First-principles data

Task: estimate the DFT-r2SCAN result for Zr<sub>3</sub>Ni<sub>2</sub>Ga<sub>4</sub> intermetallic in C2/m.
Answer: energy above hull 50 meV/atom, cohesive energy 4.82 eV/atom, states at Fermi level 0.51 per eV per atom, unenhanced Sommerfeld coefficient 10.89 mJ/(mol K²) and density 7.45 g/cm³

Task: estimate the DFT-r2SCAN result for TiAuIn intermetallic in F-43m.
Answer: isochoric heat capacity (50 K) 24.3 J/(mol K), isochoric heat capacity (100 K) 50.4 J/(mol K), isochoric heat capacity (200 K) 67.2 J/(mol K), isochoric heat capacity (298 K) 71.1 J/(mol K), isochoric heat capacity (600 K) 73.8 J/(mol K) and isochoric heat capacity (1000 K) 74.4 J/(mol K)

Q: What does PBEsol+DMFT give for Ni<sub>6</sub>CuCo intermetallic in P4/mmm?
A: The electronic heat capacity coefficient γ is 193.20 mJ/(mol K²).

Task: estimate the DFT-r2SCAN result for Ni<sub>3</sub>Pt<sub>2</sub>Al<sub>4</sub> intermetallic in C2/m.
Answer: energy above hull 69 meV/atom, cohesive energy 5.16 eV/atom, states at Fermi level 0.30 per eV per atom, unenhanced Sommerfeld coefficient 6.39 mJ/(mol K²), density 9.68 g/cm³ and formation energy with spin-orbit coupling -0.739 eV/atom

Q: What does DFT-r2SCAN give for magnesium rhodium telluride (Mg<sub>2</sub>RhTe) in Cmcm?
A: The energy above hull is 122 meV/atom, the cohesive energy is 3.42 eV/atom, the states at Fermi level is 0.26 per eV per atom, the unenhanced Sommerfeld coefficient is 2.48 mJ/(mol K²), the density is 5.42 g/cm³ and the formation energy with spin-orbit coupling is -0.634 eV/atom.

Task: estimate the DFT-r2SCAN result for Ca2CuZn3 in Fmmm.
Answer: energy above hull 39 meV/atom, cohesive energy 2.31 eV/atom, states at Fermi level 0.52 per eV per atom, unenhanced Sommerfeld coefficient 7.32 mJ/(mol K²) and density 4.45 g/cm³

Task: estimate the r²SCAN+rVV10 result for an amorphous solid of 100.0% C by atoms, at 3.4 g/cm³ (remark: a learned potential made the glass; the glass is under strong stress).
Answer: vibrational entropy at 300 K 0.352 k_B per atom and zero-point energy 178 meV/atom

Q: What does DFT-r2SCAN give for La<sub>3</sub>Cu<sub>4</sub>Zn<sub>4</sub> intermetallic in Immm?
A: The energy above hull is 30 meV/atom, the cohesive energy is 3.29 eV/atom, the states at Fermi level is 0.61 per eV per atom, the unenhanced Sommerfeld coefficient is 15.7 mJ/(mol K²) and the density is 6.97 g/cm³.

Q: What does DFT-r2SCAN give for Ca<sub>5</sub>Ag<sub>2</sub>Sn<sub>5</sub> intermetallic in C2/m?
A: The energy above hull is 69 meV/atom, the cohesive energy is 3.29 eV/atom, the states at Fermi level is 0.40 per eV per atom, the unenhanced Sommerfeld coefficient is 11.3 mJ/(mol K²), the density is 5.18 g/cm³ and the formation energy with spin-orbit coupling is -0.592 eV/atom.

Task: estimate the DFT-r2SCAN result for bromargyrite (AgBr).
Answer: mean linear thermal expansion coefficient at 300 K 29.89 10⁻⁶/K, mean Grüneisen parameter at 300 K 2.432, heat capacity at constant pressure at 300 K 52.48 J/(mol K) and entropy at 298.15 K 105.34 J/(mol K)
Experimentally, it has a linear thermal expansion coefficient of 35 10⁻⁶/K (NaCl type), a Grüneisen parameter of 2.28 (expansion), a heat capacity of 52.4 J/(mol K) (298 K) and a standard entropy of 107.1 J/(mol K) (298.15 K, evaluated compilation).

Task: estimate the DFT-r2SCAN result for Ca2Pt6Si3 in P-62m.
Answer: energy above hull 71 meV/atom, cohesive energy 5.69 eV/atom, states at Fermi level 0.33 per eV per atom, unenhanced Sommerfeld coefficient 8.7 mJ/(mol K²), density 11.48 g/cm³ and formation energy with spin-orbit coupling -0.909 eV/atom

Q: What does DFT-r2SCAN give for TaS in P-6m2?
A: The entropy at 298.15 K is 57.96 J/(mol K).

Task: estimate the PBEsol+DMFT result for nickel aluminum gallium arsenide (Ni<sub>10</sub>AlGaAs<sub>2</sub>) in I4/mmm.
Answer: electronic heat capacity coefficient γ 6.57 mJ/(mol K²)

Q: What does DFT-r2SCAN give for yttrium palladium silicide (YPd<sub>2</sub>Si<sub>2</sub>) in I4/mmm?
A: The isochoric heat capacity (50 K) is 32.0 J/(mol K), the isochoric heat capacity (100 K) is 71.0 J/(mol K), the isochoric heat capacity (200 K) is 103.5 J/(mol K), the isochoric heat capacity (298 K) is 114.0 J/(mol K), the isochoric heat capacity (600 K) is 122.0 J/(mol K) and the isochoric heat capacity (1000 K) is 123.5 J/(mol K).

Task: estimate the PBEsol+DMFT result for cobalt zinc germanide (Co<sub>3</sub>Zn<sub>2</sub>Ge<sub>2</sub>) in R-3m.
Answer: electronic heat capacity coefficient γ 17.234 mJ/(mol K²)

Q: What does DFT-r2SCAN give for Ag<sub>2</sub>Mn<sub>3</sub>O<sub>8</sub>Se<sub>2</sub>Sr<sub>4</sub> in I4/mmm?
A: The energy above hull is 36 meV/atom, the cohesive energy is 4.84 eV/atom, the states at Fermi level is 0.16 per eV per atom, the unenhanced Sommerfeld coefficient is 7.4 mJ/(mol K²) and the density is 6.04 g/cm³.

Q: What does DFT-PBEsol give for magnesium copper tin antimonide (Mg<sub>2</sub>Cu<sub>2</sub>SnSb) in P-4m2?
A: The mean linear thermal expansion coefficient at 300 K is 15.68 10⁻⁶/K, the mean Grüneisen parameter at 300 K is 1.716, the heat capacity at constant pressure at 300 K is 146.16 J/(mol K) and the entropy at 298.15 K is 203.88 J/(mol K).

Q: What does DFT-r2SCAN give for La<sub>2</sub>PtCu intermetallic in Amm2?
A: The energy above hull is 21 meV/atom, the cohesive energy is 5.08 eV/atom, the states at Fermi level is 0.95 per eV per atom, the unenhanced Sommerfeld coefficient is 8.96 mJ/(mol K²), the density is 8.81 g/cm³ and the formation energy with spin-orbit coupling is -0.705 eV/atom.

Task: estimate the DFT-r2SCAN result for zirconium niobium carbide (ZrNb<sub>2</sub>C<sub>2</sub>) in Immm.
Answer: isochoric heat capacity (50 K) 12.0 J/(mol K), isochoric heat capacity (100 K) 40.5 J/(mol K), isochoric heat capacity (200 K) 75.5 J/(mol K), isochoric heat capacity (298 K) 95.0 J/(mol K), isochoric heat capacity (600 K) 115.5 J/(mol K) and isochoric heat capacity (1000 K) 121.0 J/(mol K)

Q: What does r²SCAN+rVV10 give for barium scandium bismuth sulfide (BaSc<sub>2</sub>Bi<sub>2</sub>S) in P4/mmm?
A: The cohesive energy is 4.52 eV/atom, the states at Fermi level is 0.39 per eV per atom, the unenhanced Sommerfeld coefficient is 5.46 mJ/(mol K²), the density is 6.50 g/cm³ and the formation energy with spin-orbit coupling is -1.363 eV/atom.

Q: What does PBEsol+DMFT give for iron yttrium oxide (Fe<sub>2</sub>YO) in Imma (-1.5% uniaxial strain along [010]) (remark: doubtful: the result may have an error that comes from the set-up or the analysis)?
A: The electronic heat capacity coefficient γ is 57.44 mJ/(mol K²).

Task: estimate the DFT-r2SCAN result for manganese indium zirconium sulfide (MnIn<sub>2</sub>Zr<sub>2</sub>S<sub>6</sub>) in C2/m.
Answer: vibrational entropy (50 K) 73 J/(mol K), vibrational entropy (100 K) 165 J/(mol K), vibrational entropy (200 K) 309 J/(mol K), vibrational entropy (298 K) 408 J/(mol K), vibrational entropy (600 K) 593 J/(mol K) and vibrational entropy (1000 K) 732 J/(mol K)

Task: estimate the PBEsol+DMFT result for the (10-10) surface of TaCo in P63/mmc (4.3 Å film).
Answer: electronic heat capacity coefficient γ 19.240 mJ/(mol K²)

Q: What does PBEsol+DMFT give for HfTaCr2C4 in R-3m?
A: The electronic heat capacity coefficient γ is 29.640 mJ/(mol K²).